Calculated properties

1. Ca₂AsCl [I4₁/amd, No. 141]: r2SCAN+rVV10 E_form -2.0 eV/atom
2. cubic PbF₂: PW91 calculated minimum vertical band gap 4.580 eV; vs observed: band gap = 5.0 eV (CaF2 type, approximate)
3. AlB2N3 [I-4m2], -1.6% biaxial strain in the (001) plane: MS2 conduction-band effective mass 0.43 mₑ
4. L12 Pt₃Lu: DFT (PBE) cell volume per atom 17 Å^3/atom; vs observed: volume = 16.33 Å³/atom (diffraction)